Calculated properties

crystal	symmetry	case	theory	remark	result	experimental value
orthorhombic InNaK2Sb2	#64	-	r2SCAN+rVV10 shifted to the HSE06 gap	-	refractive index na at 589 nm 4.07; refractive index along the b axis at 589 nm 3.58; index of refraction along c at a wavelength of 589 nm 3.88	-
monoclinic C4Nb5Mo3	#8	-	optB86b-vdW	-	electronic DOS in a window of about ±0.4 eV centered on the Fermi energy 0.444 states/eV per atom	-
monoclinic Sc3S4	#12	-	DFT (r2SCAN)	-	dν/dP of the highest-wavenumber mode 5.8 cm-1/GPa; mode Grüneisen parameter γ of the highest optical phonon 1.16; minimum mode Grüneisen parameter γ_min (ω ≥ 50 cm-1) 0.54; B 69 GPa	-
monoclinic Zn3(AsO4)2 (zinc arsenate)	#14	Co dopant on a Zn site, 2a position (0, 0, 0), optimal growth conditions for forming this defect	r2SCAN with HSE06 band edges	further charges may be stable	formation energy at the VBM for charge state +1 -1.49 eV; formation energy at the VBM for charge state -1 5.36 eV	-
monoclinic GaNi2Si(011)	#11	spin-restricted	DFT-PBEsol	-	surface energy γ 1.64 J/m²	-
monoclinic BiLuO3	#15	Sn dopant on a Bi site, at the allowed chemical potentials that minimize its formation energy	r2SCAN with HSE06 band edges	-	formation energy at the VBM for charge state 0 1.99 eV; formation energy at the VBM for charge state -1 4.04 eV	-
monoclinic SiTeS(100)	#14	-	HSE06, as a correction to r2SCAN+rVV10	-	surface ionization energy (HSE06) 6.04 eV; E_vac − EC (HSE06) 3.38 eV	-
tetragonal BiNbTi2	#123	-	DFT (r2SCAN)	-	N(EF) 0.74 per eV per atom	-
Nd4N2Se3	C2/c	-	DFT (r2SCAN)	-	bulk modulus B 71 GPa	-
ZnAlAsSe	R3m	at 300 K	DFT (r2SCAN)	-	frequency ω at which the normalized cumulative κL reaches 50% 57 1/cm; frequency ω at which the normalized cumulative κL reaches 90% 122 1/cm	-
Li3NbO4	I-43m	As substituting for O (next to 5 Li and 1 Nb), 1 in 16	hybrid DFT (HSE06)	-	average bond length at the dopant site (6 nearest neighbors) 2.511 angstrom; per-atom volume change ΔV/V0 12.47 %	-
orthorhombic Rh5Ti	#65	-	DFT (r2SCAN)	-	reflectance at a wavelength of 450 nm 70 %; reflectance at a wavelength of 550 nm 69 %; reflectance at a wavelength of 633 nm 72 %; reflectance at a wavelength of 650 nm 72 %	-
monoclinic Tl2Cu(SO4)2·6H2O	#14	-	r2SCAN+U	-	volume per atom 10.9 Å³ per atom	volume = 11.10 Å³/atom (diffraction)
monoclinic RuAg3Cl2F6	#12	99Ru Mössbauer spectrum	DFT (r2SCAN)	-	δIS (Ru, rel. to Ru metal) -0.05 mm/s; eQV_zz(Ru) -0.35 mm/s; Vzz(Ru) -4.49 ×10²¹ V/m²; quadrupole asymmetry parameter for ruthenium 0.07	-
Hf7ZrO16	P1	-	DFT (r2SCAN)	-	high-frequency dielectric constant ε∞ 4.74; ε_ion 17.4; index of refraction (n) 2.18; linear birefringence 0.054; sub-bandgap reflectance 0.137; αel 35.5 Å³ per formula unit	-
Pu2Pd2In	P4/mbm	-	DFT (r2SCAN)	-	plutonium 6d density of states at the Fermi energy per eV per plutonium atom 0.48; plutonium 5f density of states at the Fermi energy per eV per plutonium atom 1.76; palladium 4d density of states at the Fermi energy per eV per palladium atom 0.11; indium 5s density of states at the Fermi energy per eV per indium atom 0.034; indium 5p density of states at the Fermi energy per eV per indium atom 0.33	-
trigonal U(HPO3)2 (uranium(IV) phosphite)	#164	-	r2SCAN+rVV10	-	hull distance 6 meV/atom; cohesive energy 5.44 eV atom⁻¹; theoretical density 4.44 g/cc; formation energy per atom including spin-orbit coupling -2.269 eV atom⁻¹	-
tetragonal Bi2Ti2EuO	#123	-	DFT (r2SCAN)	-	site magnetic moment (max.) 6.95 μ_B; μ_0M_s 0.00 T; Fermi-level spin polarization magnitude 0.00 %; energy change from FM to the most stable non-FM ordering -13 meV per magnetic atom	-
Ba2AuZn5	Cmcm	-	DFT (r2SCAN)	-	intraband plasma frequency 2.94 eV; √⟨v_F²⟩ 3.90 ×10⁵ m/s; ρ0 × λ 24.3 ×10⁻¹⁶ Ω m²; lowest plasma frequency ωp 2.22 eV; maximum plasma energy ħω_p 3.51 eV; electrical resistivity times electron mean free path (ρ·λ) for transport along the best axis 17.9 ×10⁻¹⁶ Ω m²	-
orthorhombic AlGa3Sr2	#69	-	DFT (r2SCAN)	-	real part of the dielectric function at 633 nm -3.1; Im(ε) at 633 nm 13	-
tetragonal Mn3Sr2Sb2O2	#139	121Sb Mössbauer spectrum	DFT (r2SCAN)	-	δ(Sb) relative to InSb 1.50 mm/s; eQV_zz(Sb) -0.59 mm/s; Vzz(Sb) 1.34 ×10²¹ V/m²; quadrupole asymmetry parameter for antimony 0.54	-
orthorhombic CoNi3Ra4S8	#38	-	DFT (r2SCAN)	-	formation energy per atom -1.36 eV atom⁻¹	-
LaBi2O4I	P4/mmm	-	DFT (r2SCAN)	-	average atomic basin volume of lanthanum from Bader analysis 17.6 Å3; average atomic basin volume of bismuth from Bader analysis 21.0 Å3; average atomic basin volume of oxygen from Bader analysis 14.1 Å3; average atomic basin volume of iodine from Bader analysis 41.5 Å3	-
WIrPt	Imm2	-	DFT (r2SCAN)	-	Vzz(W) 4.81 ×10²¹ V/m²	-
triclinic PtPd5Zr6	#2	-	DFT (r2SCAN)	-	N(EF) 0.75 per eV per atom	-
tetragonal Ir2Al2CaSr3SbAsO6	#99	-	DFT (r2SCAN)	-	magnetization M 0.00 μ_B/atom	-
KNaThF6	P-3	at 300 K	DFT (r2SCAN)	-	size of cubic forces relative to harmonic forces in per cent for classical thermal motion 20; four-phonon scattering as a percentage of all scattering of heat-carrying phonons 12; percentage of κ_lat carried by phonon coherences 31	-
NaLaBr4	P2/c	-	r2SCAN+rVV10 shifted to the HSE06 gap	-	refractive index n at 34° from [100] (λ = 589 nm) 1.80; refractive index along the b axis at 589 nm 1.82; RI at 589 nm (33° from the c axis) 1.85	-
tetragonal AlMgAg2Te4	#82	-	r2SCAN+rVV10	-	interband contribution to ε2 at 0.5 eV 12; interband contribution to ε2 at 0.75 eV 7.8; interband contribution to ε2 at 1 eV 3.9; interband contribution to ε2 at 1.25 eV 2.7; interband contribution to ε2 at 1.5 eV 1.1; interband contribution to ε2 at 2 eV 0.98	-
largely disordered Al3Ir in contact with HfO2, interfacial oxygen 7 nm⁻²	-	-	r2SCAN with HSE06 band edges	a learned potential made the glass; doubtful	Schottky barrier to the valence band 4.385 eV	-
D022-Al3Mg	#139	-	DFT (r2SCAN)	-	N(EF) 0.36 per eV per atom	-
orthorhombic ZrSi2 (zirconium disilicide)	#65	-	DFT (r2SCAN)	-	Bader partial charge averaged over Zr sites 1.46 e; Bader partial charge averaged over Si sites -0.73 e	-